First ionisation energy
- rhodium (Rh): 7.46 eV
- palladium (Pd): 8.34 eV
- silver (Ag): 7.58 eV
- cadmium (Cd): 8.99 eV
- indium (In): 5.79 eV
- tin (Sn): 7.34 eV